DFT results

crystal & space group & case & theory & remark & result & lab value \\
\hline
CsTl2PbBr5 & Immm & - & HSE & - & calculated least direct gap 3.06 eV; calculated band gap with spin-orbit coupling 2.36 eV; calculated least direct gap with spin-orbit coupling 2.36 eV & - \\
trigonal AlBiO$_6$Te & P$\bar{3}$1c, no. 163 & - & r²SCAN & - & energy above hull 0.0 meV/atom; cohesive energy 4.63 eV/atom; density 6.81 g/cm³; formation energy with spin-orbit coupling -1.764 eV/atom & - \\
monoclinic Se$_6$Sn$_2$Te & C2/m, no. 12 & - & HSE06+SOC & - & undoped conductivity over relaxation time (third, 300 K) 2e-05 ×10¹⁸ per Ω m s; undoped conductivity over relaxation time (third, 600 K) 0.017 ×10¹⁸ per Ω m s; undoped conductivity over relaxation time (third, 900 K) 0.21 ×10¹⁸ per Ω m s & - \\
In3Al3PSb5 & P3m1 & - & HSE & doubtful: the gap is so narrow that the bands may be inverted & electron effective mass 0.08 m_e & - \\
monoclinic CoNiAlSi$_2$ (cobalt nickel aluminum silicide) & P2/m, no. 10 & periodic 1/1 multilayer & GGA-PBEsol & - & volume 12.3 Å³/atom & - \\
YNiBeB & P212121 & - & r²SCAN & - & magnetic moment 0.00 μB/atom & - \\
HfZr2NbN4 & Pmm2 & - & OFR2 & doubtful: it includes the strain energy of another functional's geometry & formation energy -1.78 eV/atom & - \\
rhombohedral AlSb (aluminum antimonide) & R$\bar{3}$m, no. 166 & at 4 GPa & r²SCAN & - & volume 21.3 Å³/atom & AlSb (F-43m) at ambient pressure: volume 28.86 Å³/atom (diffraction) \\
WCuSi & P4/nmm & - & r²SCAN & - & magnetic moment 0.00 μB/atom & - \\
rhombohedral W-Co-Al compound W$_2$CoAl$_3$ & R$\bar{3}$m, no. 166 & (0001)-plane biaxial strain: +1.5% & PET-OMAD-S (machine-learned potential) & - & volume 13.7 Å³/atom & - \\
Y2IrSi2 & C2/m & (010) surface, 8.3 Å film & r²SCAN+SOC & doubtful: it includes the strain energy of another functional's geometry & surface energy 1.76 J/m2 & - \\
NbSb3O8 & Pc & - & r²SCAN+SOC & - & valence spin splitting 5 meV; conduction spin splitting 0.00 meV; conduction spin splitting coefficient α 0.05 eV Å & - \\
monoclinic Ca$_2$V(HPO$_4$)$_2$(PO$_4$)·H$_2$O & C2/c, no. 15 & - & r²SCAN+U & - & magnetic moment 0.09 μB/atom & - \\
hexagonal Sc-Pb compound Sc$_2$Pb & P6$_3$/mmc, no. 194 & - & GGA-PBEsol & - & volume 22.7 Å³/atom & - \\
orthorhombic La-Zn-Al compound La$_6$Zn$_5$Al & Cmmm, no. 65 & - & r²SCAN & - & nearest neighbours (La–Zn) 3.23 Å; nearest neighbours (La–Al) 3.26 Å & - \\
YbPu(BO3)2 & R-3 & - & r²SCAN & - & site moments (Yb) -0.64 μB; site moments (Pu) 4.18 μB & - \\
monoclinic Y$_8$Bi$_3$Sb$_3$ (yttrium bismuth antimonide) & C2, no. 5 & - & r²SCAN+rVV10 & - & plasma frequency 1.18 eV; rms Fermi velocity 1.80 ×10⁵ m/s; resistivity times mean free path 71.2 ×10⁻¹⁶ Ω m²; lowest plasma frequency 1.14 eV; highest plasma frequency 1.25 eV; resistivity times mean free path along best axis 65.2 ×10⁻¹⁶ Ω m² & - \\
rhombohedral Pd-Cu-Ga compound Pd$_{12}$Cu$_6$Ga & R$\bar{3}$, no. 148 & - & r²SCAN & - & field gradient Vzz (Cu) -0.67 ×10²¹ V/m²; field gradient's asymmetry (Cu) 0.95; quadrupole coupling size (Cu) 3.57 MHz; highest NQR line (Cu) 2.04 MHz; field gradient Vzz (Ga) -0.03 ×10²¹ V/m² & - \\
rhombohedral BaEu$_2$V$_2$O$_8$ (barium europium vanadium oxide) & R$\bar{3}$m, no. 166 & - & r²SCAN & - & volume 14.2 Å³/atom & - \\
MgZrIrIn & F-43m & - & r²SCAN & signs depend on the cell's orientation & piezoelectric stress coefficient (e14) -0.70 C/m² & - \\
tetragonal BaPt$_2$B$_2$ (barium platinum boride) & I4/mmm, no. 139 & - & PET-OMat-S (machine-learned potential) & without LO-TO splitting & highest zone-center phonon 751 cm-1 & - \\
non-crystalline Al$_{0.77}$Ti$_{0.14}$Hf$_{0.09}$O$_{1.615}$ & - & - & r²SCAN with HSE06's shift & a learned potential made the glass & calculated Tauc gap 4.415 eV; refractive index at 633 nm 1.846 & - \\
hexagonal SrAuSb (strontium gold antimonide) & P$\bar{6}$m2, no. 187 & - & r²SCAN+rVV10 & - & states at the Fermi level 0.23 per eV per atom & - \\
monoclinic Fe-Co compound FeCo$_4$ & C2/m, no. 12 & - & r²SCAN & - & shear modulus 109 GPa; Young's modulus 276 GPa; Poisson ratio 0.27; density 8.70 g/cm³; hydrostatic bulk modulus 203 GPa; universal anisotropy index 0.98 & - \\
orthorhombic TaWB$_2$ (tantalum tungsten boride) & Pmc2$_1$, no. 26 & - & r²SCAN & - & mean interband ε2 from 800 to 2500 nm 44 & - \\
cubic Pt-Al-Sn compound Pt$_4$Al$_3$Sn$_5$ & P$\bar{4}$3m, no. 215 & - & r²SCAN & - & formation energy -0.64 eV/atom & - \\
tetragonal SrPdAuSi$_2$ (strontium palladium gold silicide) & I$\bar{4}$m2, no. 119 & - & r²SCAN & - & states at the Fermi level 0.41 per eV per atom & - \\
trigonal RbMnOsO$_6$ (rubidium manganese osmium oxide) & P312, no. 149 & - & r²SCAN & - & electron density of states mass 8.3 m_e; effective density of conduction states at 300 K 6e+20 per cm³; distance to the next conduction band of its spin 0.00 eV; hole density of states mass 21 m_e; effective density of valence states at 300 K 2.5e+21 per cm³; distance to the next valence band of its spin 0.00 eV & - \\
monoclinic MgMn$_5$Br$_{12}$ (magnesium manganese bromide) & C2/m, no. 12 & - & r²SCAN+U+rVV10 & - & formation energy -1.33 eV/atom & - \\
O$_4$SiZn$_2$-III & Pnma, no. 62 & O(1s) photoemission peak, reference: IrO2, in space group 136 & r²SCAN & - & binding energy from the valence band top 529.21 eV; binding energy shift -0.79 eV; initial state part of the shift -3.23 eV; screening part of the shift 2.44 eV & - \\
hexagonal La-Ni-Pd-Sn compound La$_3$NiPd$_2$Sn$_3$ & P$\bar{6}$2m, no. 189 & - & PBEsol+SOC & - & plasma energy 2.0 eV; root mean square Fermi speed 0.37 ×10⁶ m/s; coupling weighted logarithmic mean phonon energy 11 meV; coupling weighted root mean square phonon energy 13 meV; lambda times mean square phonon energy 22 meV²; phonon energy below which half of lambda lies 12 meV & - \\
bilayer TaRuSe4 & - & - & r²SCAN+rVV10 & this method failed a lab check: work of separation & work of separation 0.36 J/m² & - \\